DFT results

According to r2SCAN, V2Ru5Ge in Pbam has a hull distance of 12 meV/atom, a cohesive energy (E_coh) of 5.88 eV/atom, a total density of states (TDOS) at EF of 0.52 per eV per atom, a bare linear specific-heat coefficient γb of 9.84 mJ/(mol K²) and a crystal density of 10.5 g cm⁻³. At the r2SCAN level, Mg4Ag5Sn in P4/mmm, no. 123 shows a hull distance of 38 meV/atom, a cohesive energy (E_coh) of 2.58 eV/atom, a total density of states (TDOS) at EF of 0.25 per eV per atom, a bare linear specific-heat coefficient γb of 5.9 mJ/(mol K²), a crystal density of 6.70 g cm⁻³ and a heat of formation with spin-orbit effects included of -0.139 eV/atom. At the PBEsol+DMFT level, PtIrNi in P3m1, no. 156 shows a Sommerfeld coefficient of 15.519 mJ/(mol K²). According to PBEsol+DMFT, BaRhSiO6 in P312, no. 149 has a Sommerfeld coefficient of 37.332 mJ/(mol K²). At the r2SCAN level, Sr3MgIr8 in R3m, no. 160 shows a hull distance of 89 meV/atom, a cohesive energy (E_coh) of 5.62 eV/atom, a total density of states (TDOS) at EF of 0.74 per eV per atom, a bare linear specific-heat coefficient γb of 21.0 mJ/(mol K²), a crystal density of 13.74 g cm⁻³ and a heat of formation with spin-orbit effects included of -0.286 eV/atom. At the r²SCAN, quasi-harmonic to first order, at constant pressure, with the electrons' part, if any level, MnCrSe2 in C2/m, no. 12 shows a Cp(300 K) from r2SCAN of 98.0 J/(mol K). At the r2SCAN level, AgScHfS4 in Imma, no. 74 shows a phonon entropy at 50 K of 27.3 J/(mol K), a phonon entropy at 100 K of 74.2 J/(mol K), a phonon entropy at 200 K of 157.5 J/(mol K), a phonon entropy at 298 K of 218.4 J/(mol K), a phonon entropy at 600 K of 334.6 J/(mol K) and a phonon entropy at 1000 K of 422.8 J/(mol K). At the r2SCAN level, LaRh3Pd2 in P6/mmm, no. 191 shows a hull distance of 62 meV/atom, a cohesive energy (E_coh) of 5.17 eV/atom, a total density of states (TDOS) at EF of 0.79 per eV per atom, a bare linear specific-heat coefficient γb of 11.22 mJ/(mol K²) and a crystal density of 10.33 g cm⁻³. According to PBEsol with spin–orbit coupling, BaPtP in P2_13, no. 198 has a superconducting pairing gap of 0.018 meV, a London magnetic penetration depth of 150 nm, a coherence length in the superconducting state of 2100 nm, a renormalized Sommerfeld coefficient γ0(1 + λep) of 3.4 mJ/(K² mol of formula units), a spin-summed Fermi-level DOS of 0.36 per eV per atom and an unscreened plasma energy ħω_pl of 1.6 eV. Measurements on it find a Sommerfeld coefficient of 2.7 mJ/(mol K²) (from 2.0 to 3.2 K, from the heat capacity, on a polycrystal). According to r2SCAN, MnCo5 in P4/mmm has a hull distance of 6 meV/atom, a cohesive energy (E_coh) of 4.55 eV/atom, a total density of states (TDOS) at EF of 0.93 per eV per atom, a bare linear specific-heat coefficient γb of 13.20 mJ/(mol K²) and a crystal density of 8.52 g cm⁻³. At the r2SCAN level, Mg3Au4 in R-3 shows a hull distance of 9 meV/atom, a cohesive energy (E_coh) of 3.23 eV/atom, a total density of states (TDOS) at EF of 0.27 per eV per atom, a bare linear specific-heat coefficient γb of 4.41 mJ/(mol K²), a crystal density of 11.64 g cm⁻³ and a heat of formation with spin-orbit effects included of -0.551 eV/atom. According to r2SCAN, AlTa7N8 in Fm-3m, no. 225 has a hull distance of 373 meV/atom, a cohesive energy (E_coh) of 7.12 eV/atom, a total density of states (TDOS) at EF of 0.42 per eV per atom, a bare linear specific-heat coefficient γb of 15.7 mJ/(mol K²), a crystal density of 14.07 g cm⁻³ and a heat of formation with spin-orbit effects included of -1.011 eV/atom. According to r²SCAN+U, Mn(AsF6)2 in I-42d, no. 122 has a phonon entropy at 50 K of 51 J/(mol K), a phonon entropy at 100 K of 122 J/(mol K), a phonon entropy at 200 K of 250 J/(mol K), a phonon entropy at 298 K of 356 J/(mol K), a phonon entropy at 600 K of 580 J/(mol K) and a phonon entropy at 1000 K of 764 J/(mol K). According to PBEsol+DMFT, NbPt7 in Fm-3m has a Sommerfeld coefficient of 22.024 mJ/(mol K²). According to r2SCAN, Pd7GeSb2 in I4/mmm, no. 139 has a hull distance of 93 meV/atom, a cohesive energy (E_coh) of 4.14 eV/atom, a total density of states (TDOS) at EF of 0.23 per eV per atom, a bare linear specific-heat coefficient γb of 5.4 mJ/(mol K²), a crystal density of 10.12 g cm⁻³ and a heat of formation with spin-orbit effects included of -0.371 eV/atom. At the r²SCAN+rVV10 level, K4CdAs2 in R-3m, no. 166 shows a phonon entropy at 50 K of 60.9 J/(mol K), a phonon entropy at 100 K of 144.9 J/(mol K), a phonon entropy at 200 K of 252.7 J/(mol K), a phonon entropy at 298 K of 319.9 J/(mol K), a phonon entropy at 600 K of 440.3 J/(mol K) and a phonon entropy at 1000 K of 529.2 J/(mol K). At the r2SCAN level, HfMo2Fe9 in R-3m, no. 166 shows a hull distance of 135 meV/atom, a cohesive energy (E_coh) of 4.90 eV/atom, a total density of states (TDOS) at EF of 0.53 per eV per atom, a bare linear specific-heat coefficient γb of 15.1 mJ/(mol K²), a crystal density of 9.15 g cm⁻³ and a heat of formation with spin-orbit effects included of 0.068 eV/atom. At the r2SCAN level, AgAuZn3 in Pnma shows a hull distance of 58 meV/atom, a cohesive energy (E_coh) of 2.23 eV/atom, a total density of states (TDOS) at EF of 0.24 per eV per atom, a bare linear specific-heat coefficient γb of 2.85 mJ/(mol K²), a crystal density of 10.58 g cm⁻³ and a heat of formation with spin-orbit effects included of -0.094 eV/atom. According to r2SCAN, Zr6Pd5Cu in P-1, no. 2 has a hull distance of 67 meV/atom, a cohesive energy (E_coh) of 5.41 eV/atom, a total density of states (TDOS) at EF of 0.79 per eV per atom, a bare linear specific-heat coefficient γb of 22.3 mJ/(mol K²) and a crystal density of 8.56 g cm⁻³. According to r2SCAN, Cu4InGe in F-43m, no. 216 has a hull distance of 115 meV/atom, a cohesive energy (E_coh) of 3.55 eV/atom, a total density of states (TDOS) at EF of 0.23 per eV per atom, a bare linear specific-heat coefficient γb of 3.24 mJ/(mol K²) and a crystal density of 8.61 g cm⁻³. According to PET-MAD, harmonic, at constant volume, on a structure that the potential relaxed and DFT didn't, Nb3SbS6 in P6_3/mcm, no. 193 (element: Sb) has a harmonic heat capacity at 298 K by a learned potential of 221 J/(mol K). At the PBEsol+DMFT level, a two-dimensional structure of NbTi2Te6 in C2/m, no. 12 (2L) shows a Sommerfeld coefficient of 16.173 mJ/(mol K²). At the r²SCAN, harmonic level, CaY2O4 in Fd-3m shows a r2SCAN ratio of the top to the bottom of the first phonon gap (1 if gapless) of 1.13, a zero-point energy EZP from r2SCAN phonons of 57.3 meV/atom and a lattice vibrational entropy (r2SCAN, T = 298 K) of 143.5 J/(mol K). At the r2SCAN level, Nd3GaO6 in Cmc2_1, no. 36 shows a heat capacity at constant volume (50 K) of 36 J/(mol K), a heat capacity at constant volume (100 K) of 92 J/(mol K), a heat capacity at constant volume (200 K) of 166 J/(mol K), a heat capacity at constant volume (298 K) of 202 J/(mol K), a heat capacity at constant volume (600 K) of 235 J/(mol K) and a heat capacity at constant volume (1000 K) of 244 J/(mol K). At the PBEsol+DMFT at 600 K with a fixed double counting level, TaVAl in Imma shows a magnetic-ion character at the poorer band edge in DMFT, set to 0 if gapless or if a wide band determines the gap of 0.00 % and an electronic heat capacity coefficient by DMFT of 6.54 mJ/(mol K²). According to r2SCAN, CoNiIrGa in F-43m, no. 216 has a hull distance of 70 meV/atom, a cohesive energy (E_coh) of 5.01 eV/atom, a total density of states (TDOS) at EF of 0.49 per eV per atom, a bare linear specific-heat coefficient γb of 4.60 mJ/(mol K²), a crystal density of 12.62 g cm⁻³ and a heat of formation with spin-orbit effects included of -0.167 eV/atom. According to PBEsol+DMFT, Fe2Ir5Ni2Si in P4/mmm, no. 123 has a Sommerfeld coefficient of 46.94 mJ/(mol K²). At the r2SCAN level, amorphous Fe56B24Ta20 (remark: a learned potential made the glass) shows a vibrational entropy (300 K) of 3.13 k_B per atom and a zero-point energy of 49.0 meV/atom. According to r2SCAN, HfZr3C3N in R3m, no. 160 has a hull distance of 6 meV/atom, a cohesive energy (E_coh) of 7.68 eV/atom, a total density of states (TDOS) at EF of 0.14 per eV per atom, a bare linear specific-heat coefficient γb of 2.72 mJ/(mol K²), a crystal density of 8.21 g cm⁻³ and a heat of formation with spin-orbit effects included of -1.297 eV/atom. According to r2SCAN, antiperovskite Sc3InN in Pm-3m, no. 221 has a heat capacity at constant volume (50 K) of 19.0 J/(mol K), a heat capacity at constant volume (100 K) of 57.0 J/(mol K), a heat capacity at constant volume (200 K) of 94.5 J/(mol K), a heat capacity at constant volume (298 K) of 109.0 J/(mol K), a heat capacity at constant volume (600 K) of 120.5 J/(mol K) and a heat capacity at constant volume (1000 K) of 123.0 J/(mol K). According to r2SCAN, BaAu2 in I4_1/amd, no. 141 has a hull distance of 18 meV/atom, a cohesive energy (E_coh) of 3.76 eV/atom, a total density of states (TDOS) at EF of 0.38 per eV per atom, a bare linear specific-heat coefficient γb of 2.67 mJ/(mol K²), a crystal density of 10.11 g cm⁻³ and a heat of formation with spin-orbit effects included of -0.788 eV/atom. At the r2SCAN level, Sr6PdZn5 in Cmmm shows a hull distance of 78 meV/atom, a cohesive energy (E_coh) of 2.06 eV/atom, a total density of states (TDOS) at EF of 0.73 per eV per atom, a bare linear specific-heat coefficient γb of 20.8 mJ/(mol K²) and a crystal density of 4.65 g cm⁻³.